Calculated properties

crystal; symmetry; theory; result; measured
Ba3P3O10Br; P212121; r²SCAN; volume 16.9 Å³ per atom; volume 16.78 Å³/atom (293 K, diffraction)
Hf₅ZrZn₄; P4/mmm; r²SCAN; "plasma frequency 2.69 eV; rms Fermi velocity 3.29 ×10⁵ m/s; resistivity times mean free path 25.2 ×10⁻¹⁶ Ω m²; lowest plasma frequency 1.14 eV; highest plasma frequency 3.20 eV; resistivity times mean free path along best axis 18.6 ×10⁻¹⁶ Ω m²"; -